First-principles data

| Compound | Space group | Method | Result | measured |
|---|---|---|---|---|
| Ca3Ag4Ga2 | C2/m | DFT (r2SCAN) | modulus of elasticity in shear 21.8 GPa; E 57.6 GPa; transverse contraction ratio 0.32; ρ 5.63 g/cm3; B 50.4 GPa; Ranganathan–Ostoja-Starzewski anisotropy index 0.46 | - |
| Ca$_2$RhPtZn | Imm2, No. 44 | DFT (r2SCAN) | modulus of elasticity in shear 35.4 GPa; E 93.3 GPa; transverse contraction ratio 0.32; ρ 7.20 g/cm3; B 82.9 GPa; Ranganathan–Ostoja-Starzewski anisotropy index 0.53 | - |
| Ti$_3$Pd$_3$Ge$_2$Si | P$\bar{6}$2m, No. 189 | DFT (r2SCAN) | modulus of elasticity in shear 76.5 GPa; E 199 GPa; transverse contraction ratio 0.30; ρ 7.71 g/cm3; B 168 GPa; Ranganathan–Ostoja-Starzewski anisotropy index 0.25 | - |
| Ba$_3$Si$_2$As$_4$ | C2/c, No. 15 | r²SCAN+rVV10 | modulus of elasticity in shear 26 GPa; E 64 GPa | - |
| Zr$_2$Ni$_2$InSb | I$\bar{4}$2d, No. 122 | DFT (r2SCAN) | modulus of elasticity in shear 77.3 GPa; E 193 GPa; transverse contraction ratio 0.25; ρ 7.80 g/cm3; B 129 GPa; Ranganathan–Ostoja-Starzewski anisotropy index 0.07 | - |
| In3AlP4 | P-43m | r²SCAN+rVV10 | modulus of elasticity in shear 37 GPa; E 96 GPa | - |
| CoB | Pnma, No. 62 | DFT (r2SCAN) | modulus of elasticity in shear 165 GPa; E 424 GPa | - |
| RaSb$_2$O$_6$ | Cmcm, No. 63 | DFT (r2SCAN) | modulus of elasticity in shear 80 GPa; E 200 GPa | - |
| KY2ThSb2Te2 | R-3m | r²SCAN+rVV10 | modulus of elasticity in shear 27 GPa; E 68 GPa | - |
| Pd$_2$CuSn$_4$ | R$\bar{3}$m, No. 166 | DFT (r2SCAN) | modulus of elasticity in shear 30.5 GPa; E 82.4 GPa; transverse contraction ratio 0.35; ρ 8.58 g/cm3; B 92.6 GPa; Ranganathan–Ostoja-Starzewski anisotropy index 0.43 | - |
| CoNi$_2$RhIr | P2$_1$/m, No. 11 | DFT (r2SCAN) | modulus of elasticity in shear 114 GPa; E 295 GPa; transverse contraction ratio 0.30; ρ 12.8 g/cm3; B 240 GPa; Ranganathan–Ostoja-Starzewski anisotropy index 1.0 | - |
| Mg$_2$Ni$_3$Ir | R$\bar{3}$m, No. 166 | DFT (r2SCAN) | modulus of elasticity in shear 75.7 GPa; E 195 GPa; transverse contraction ratio 0.29; ρ 8.48 g/cm3; B 152 GPa; Ranganathan–Ostoja-Starzewski anisotropy index 0.25 | - |
| VW$_2$O$_6$ | P4$_2$/mnm, No. 136 | DFT (r2SCAN) | modulus of elasticity in shear 129 GPa; E 332 GPa | - |
| Co$_{13}$Ga$_3$ | Amm2, No. 38 | DFT (r2SCAN) | modulus of elasticity in shear 79.1 GPa; E 208 GPa; transverse contraction ratio 0.31; ρ 8.92 g/cm3; B 185 GPa; Ranganathan–Ostoja-Starzewski anisotropy index 2.8 | - |
| Cu$_3$Ti$_3$S$_8$ | R$\bar{3}$m, No. 166 | DFT (r2SCAN) | modulus of elasticity in shear 28 GPa; E 77 GPa | - |
| scheelite-type RbReO$_4$ | - | DFT (r2SCAN) | modulus of elasticity in shear 10.6 GPa; E 27.6 GPa; transverse contraction ratio 0.30; ρ 4.95 g/cm3; B 22.4 GPa; Ranganathan–Ostoja-Starzewski anisotropy index 0.58 | density 4.99 g/cm³ (H0_4), bulk modulus 19.5 GPa (synchrotron powder XRD in a diamond-anvil cell) |
| Bi2Ti4O11 | C2/c | r²SCAN+rVV10 | modulus of elasticity in shear 70 GPa; E 178 GPa | - |
| BaTe | P$\bar{3}$m1, No. 164 | r²SCAN+rVV10 | modulus of elasticity in shear 17 GPa; E 44 GPa | - |
| ordered ScPd$_2$Ge$_{0.5}$Si$_{0.5}$ | Amm2, No. 38 | DFT (r2SCAN) | modulus of elasticity in shear 56.5 GPa; E 150 GPa; transverse contraction ratio 0.33; ρ 7.88 g/cm3; B 146 GPa; Ranganathan–Ostoja-Starzewski anisotropy index 1.5 | - |
| Tb$_2$AuAl$_6$Si$_4$ | R$\bar{3}$m, No. 166 | DFT (r2SCAN) | modulus of elasticity in shear 52.2 GPa; E 131 GPa; transverse contraction ratio 0.26; ρ 5.13 g/cm3; B 91.0 GPa; Ranganathan–Ostoja-Starzewski anisotropy index 0.30 | - |
| Mo$_2$OsAs$_7$ | I4/mmm, No. 139 | r²SCAN+rVV10 | modulus of elasticity in shear 111 GPa; E 271 GPa | - |
| YbAu$_2$Si$_2$ | I4/mmm, No. 139 | DFT (r2SCAN) | modulus of elasticity in shear 41.2 GPa; E 110 GPa; transverse contraction ratio 0.34; ρ 11.2 g/cm3; B 111 GPa; Ranganathan–Ostoja-Starzewski anisotropy index 0.63 | - |
| Ti$_{19}$Ge$_4$N$_{16}$ | R$\bar{3}$m, No. 166 | DFT (PBEsol) | modulus of elasticity in shear 143 GPa; E 357 GPa | - |
| Sr$_3$Sc$_2$O$_5$Te | P4/mmm, No. 123 | DFT (r2SCAN) | modulus of elasticity in shear 49.4 GPa; E 125 GPa; transverse contraction ratio 0.27; ρ 4.88 g/cm3; B 84.4 GPa; Ranganathan–Ostoja-Starzewski anisotropy index 0.56 | - |